Calculated properties

We ran r2SCAN on Zn5Pt3La2 [Ibam] and found that its volume is 19 Å³/atom.

We ran r2SCAN+rVV10 on Rh2Sr3Sb3 [Cmcm] and found that its volume is 26 Å³/atom.

When Hg2CdTeSe2 [I-4m2] is calculated with HSEsol, the volume is 30 Å³/atom.

We ran PET-OMat-S (machine-learned potential) on VSi2 [Pnma] and found that its volume is 14 Å³/atom. When VSi2 (P6422) is measured, the volume is 12.82 Å³/atom (diffraction).

We ran r2SCAN on ZnSrGe [P6_3/mmc] and found that its volume is 25 Å³/atom.

When ZnCuNi [I4mm] is calculated with r2SCAN, the volume is 12 Å³/atom.

When TiMgN2 [R-3m] is calculated with r2SCAN, the volume is 10 Å³/atom.

When TaTiB2 [Amm2] is calculated with HSE06, the volume is 11 Å³/atom.

When GeOF2 [Cc] is calculated with HSE06, the volume is 12 Å³/atom.

When Li2Th2As3O [P4/nmm] is calculated with r2SCAN, the volume is 19 Å³/atom.

We ran r2SCAN on Sn4AgNi3Y2 [P-4m2] and found that its volume is 20 Å³/atom.

When PbTa3 [P4/mmm] is calculated with r2SCAN+SOC, the volume is 19 Å³/atom.